First-principles data

Ag3Na2RbAs2 [R-3m, #166] by hybrid DFT (HSE06) -> calculated least direct gap 1.03 eV
AuSbTe2 [R3m, #160] by PET-OMAD-S (machine-learned potential) (remark: without LO-TO splitting) -> highest zone-center phonon 137 cm⁻¹
Au2SrCsSb2 [P-3m1, #164] by r2SCAN+rVV10 -> volume 32.3 Å³ per atom
IrLiK2F6 [Fm-3m, #225] by DFT (r2SCAN) -> volume 13.1 Å³ per atom
Ru3YB2 [P6/mmm, #191] by DFT-PBE -> density 8.65 g/cm³, energy above competing phases -5 meV/atom, cohesive energy 6.62 eV/atom, states at Fermi level 0.62 per eV per atom
RuNiLaNaO6 [Pc, #7] by r2SCAN+U -> density 5.99 g/cm³, states at Fermi level 0.39 per eV per atom
Ag2WS4 (silver tungsten sulfide) [I-42m, #121] by r2SCAN+rVV10 -> density 5.23 g/cm³, energy above competing phases 106 meV/atom, cohesive energy 4.21 eV/atom
Sc5Ge3 [P6_3/mcm, #193] by DFT (r2SCAN) -> formation energy -0.92 eV per atom
AgCs3P4O12 [P1, #1] by DFT (r2SCAN) -> formation energy -2.25 eV per atom
Nb2CaN2 [R-3m, #166] by PET-MAD, harmonic (on a structure that the potential relaxed and DFT didn't) -> lowest optical phonon at Γ (negative if imaginary) by a learned potential 78 cm⁻¹, highest phonon at Γ without the LO shift by a learned potential 609 cm⁻¹, lowest phonon among the waves that double the cell (negative if imaginary) by a learned potential 48 cm⁻¹, most imaginary phonon (negative, or 0 if there is none) by a learned potential 0 cm⁻¹, top of the phonon spectrum by a learned potential 625 cm⁻¹, mean phonon frequency by a learned potential 314 cm⁻¹
Ag2O (silver oxide) [P4_2/mnm, #136] by HSE06 with spin-orbit coupling -> inversion energy by HSE06 (negative if inverted) -0.82 eV
Rh3ScH2 [R3m, #160] by DFT (r2SCAN) -> magnetic moment 0.00 μB per atom
TlNaO [Cm, #8] by r2SCAN+rVV10 -> density 7.13 g/cm³, energy above competing phases 7 meV/atom, cohesive energy 3.20 eV/atom
Rb2Si3O7 [R-3m, #166] by DFT (r2SCAN) -> formation energy -2.71 eV per atom
CsSbO2 [C2/c, #15] by DFT (r2SCAN) -> electron effective mass 0.97 electron masses
GeSi3 [P-4m2], +2% biaxial strain in the (100) plane by DFT-PBEsol -> lowest optical phonon at the zone centre (negative if imaginary) 121.8 cm⁻¹
TaHg4Cl6 [C2/m, #12] by r2SCAN+rVV10, from the optical spectrum -> plasma energy of the free electrons 4.69 eV
PdAsSe [P2_13, #198] by PBEsol with the coupling to phonons -> Sommerfeld coefficient γ 5.69 mJ/(mol K²)
BeAl2O4 (beryllium aluminate) [R32, #155] by DD-RSH-CAM -> calculated excess of the least direct gap over the band gap by DD-RSH-CAM 0.14 eV
CsH [P-6m2] by r2SCAN+rVV10 -> formation energy -0.28 eV per atom; vs observed: CsH (Fm-3m): formation enthalpy = -54.2 kJ/mol (at 298 K, from a table of recommended values)
LiCaSb [P63mc] by hybrid DFT (HSE06) -> calculated band gap 0.94 eV
SiSn [Cm, #8], (001) plane strained biaxially by +2% by PBE0 (remark: doubtful: the step to a band edge, which was taken from another method's bands, may not hold here) -> calculated smallest direct gap 1.171 eV
LaB2C2 [P4/mbm, #127] by PBEsol, quasi-harmonic to first order -> mean linear thermal expansion at 300 K by PBEsol 5.2 10⁻⁶/K, mean linear thermal expansion from 300 to 1000 K by PBEsol 6.5 10⁻⁶/K, mean Grüneisen parameter at 300 K by PBEsol 1.13, thermal pressure coefficient at 300 K by PBEsol 2.41 MPa/K
VLuS4 [I4_1/amd, #141] by DFT-PBEsol -> formation energy -1.17 eV per atom
antifluorite lithium telluride by DFT-PBEsol -> electron effective mass 0.35 electron masses
TiNbN2 [P-6m2] by DFT (r2SCAN) -> lowest optical phonon at the zone centre (negative if imaginary) 188.2 cm⁻¹, resistivity from phonons at 300 K (in the basal plane) 57.35 μΩ cm, resistivity from phonons at 300 K (along c) 120.2 μΩ cm, electron-phonon coupling constant λ 0.795, electrons' mean free path at 300 K 2.465 nm
RhSeCl [P6_3mc, #186] by r2SCAN+rVV10 -> density-of-states mass of the electrons 4.39 mₑ, electron mass in the lightest direction 0.86 mₑ, electron mass in the heaviest direction 1.63 mₑ, electrons' distance to the next band at their edge 0.31 eV, density-of-states mass of the holes 6.45 mₑ, hole mass in the lightest direction 1.68 mₑ
Al2AsSb [P-4m2, #115] by DFT-PBE (remark: without LO-TO splitting) -> highest zone-center phonon 353 cm⁻¹
CsAuF6 (cesium hexafluoroaurate) [P3m1, #156] by DFT (r2SCAN) -> density 4.30 g/cm³, energy above competing phases 21 meV/atom, cohesive energy 2.83 eV/atom
MnPO4·H2O [C2/c] by r2SCAN+U -> magnetic moment 0.00 μB per atom
TcTaTe4 [Pmmn, #59] by hybrid DFT (HSE06) -> calculated band gap 0.76 eV
NaLiBa2F6 [I4/m] by DFT (r2SCAN) -> density 5.02 g/cm³, energy above competing phases 40 meV/atom, cohesive energy 4.90 eV/atom